Formula; Space group; Case; Method; Remark; Result; experimental value
monoclinic CsHIF; No. 8; -; r2SCAN+rVV10; -; "H NQCC (absolute value) 0.219 MHz; highest nuclear quadrupole resonance frequency of hydrogen 0.166 MHz; Vzz(I) 12.9 ×10²¹ V/m²; ηQ(I) 0.16; I NQCC (absolute value) 215 MHz; highest nuclear quadrupole resonance frequency of iodine 64.1 MHz"; -
monoclinic GaAl(PO4)2; No. 5; -; DFT-r2SCAN; -; E_form -2.58 eV/atom; -
monoclinic Ba2Sc2(B2O5)(BO3)2; No. 15; O vacancy (V_O), crystallographic site 8f, atomic coordinates (0.01, 0.22, 1.0); r2SCAN with HSE06 band edges; further charges may be stable; "ZPL energy for hole capture by the 0 charge state 3.31 eV; structural relaxation energy after a defect of charge 0 captures a hole 1.58 eV; mean phonon energy ħω for hole capture at q = 0 86 meV; classical hole capture barrier (q = 0) 0.47 eV; PL peak position for radiative hole capture by the 0 charge state 1.72 eV; photoluminescence linewidth at 300 K for recombination of a valence-band hole with the defect in charge state 0 0.90 eV"; -
1T-SiTe2; P-3m1; -; rVV10; -; "D(E) averaged from about 0.2 eV below to about 0.2 eV above EF 0.525 states/eV per atom; average Fermi velocity 5.035 10⁵ m/s"; -
CaMgSiO4 olivine; -; -; DFT-r2SCAN; -; "lattice contribution to the thermal conductivity along a at 300 K (Boltzmann transport, r2SCAN functional) 5.09 W/(m K); phonon thermal conductivity along b at 300 K from r²SCAN Boltzmann transport calculations 7.74 W/(m K); phonon thermal conductivity along the c axis at 300 K from r2SCAN Boltzmann transport calculations 7.68 W/(m K); MFP below which phonons contribute 50% of κ_lat at 300 K (r²SCAN, BTE) 25.8 nm; average lattice thermal conductivity κL at 300 K without isotope scattering (Boltzmann transport equation, r2SCAN) 6.95 W/(m K); four-phonon (4ph) share of scattering among the phonons responsible for heat transport at 300 K from the Peierls–Boltzmann equation in r2SCAN 5.0 %"; thermal conductivity 3.31 W/(m K) (polycrystal, 98.3% dense, 308 K, steady state on a machined disk), thermal conductivity 3.19 W/(m K) (monticellite, 298 K)
trigonal Pm2GeI2; No. 164; -; r2SCAN+rVV10; -; E_form -1.45 eV/atom; -
tetragonal Ta3In; No. 123; -; DFT-PBEsol; -; minimum optical phonon frequency ω_min at the Γ point (imaginary modes negative) 110.2 1/cm; -
orthorhombic ordered CdTe0.75Se0.25; No. 25; -; r2SCAN+rVV10; without LO-TO splitting; ω_max(Γ) 178 1/cm; -
monoclinic KScCrCl6; No. 15; -; r2SCAN+U+rVV10 shifted to the HSE06 gap; -; "refractive index in the long-wavelength limit 1.70; ion-clamped dielectric constant 2.88; 589 nm refractive index 1.73; optical birefringence (λ → ∞) 0.049; birefringence Δn at 589 nm 0.057; V-number 34"; -
monoclinic WIr2; No. 12; -; SCAN+rVV10; -; D(E) averaged from about 0.2 eV below to about 0.2 eV above EF 0.729 states/eV per atom; -
Mg on 6H-SiC(000-1); -; -; DFT-r2SCAN; -; interfacial energy γ 1.09 J/m²; -
trigonal MgP2O6; No. 162; -; MS-PBEl; -; volume per atom 8.9 Å³ per atom; -
TiPt3SiGe; P-6m2; -; DFT (LDA); doubtful: the smearing may have much effect on the result; magnetic moment per atom 0.00 μB per atom; -
monoclinic Cu3F8; No. 14; -; DFT-r2SCAN; -; magnetic polarization J 0.27 T; -
tetragonal ordered In0.5Ga0.5N; No. 122; Ce substitutional on In (Ce_In), at the chemical potentials of the host's decomposition phases; r2SCAN with HSE06 band edges; further charges may be stable; defect formation energy E^f for a mid-gap Fermi level 0.38 eV; -
orthorhombic Ga5N2P2As; No. 44; -; DFT-HSE06; -; "unit cell dimension a 3.653 Å; b 3.654 Å; c lattice constant 24.98 Å; mass per unit volume 5.114 g/cm³; average distance from each atom to its closest neighbor 2.188 Å; shortest interatomic distance d_min 2.034 Å"; -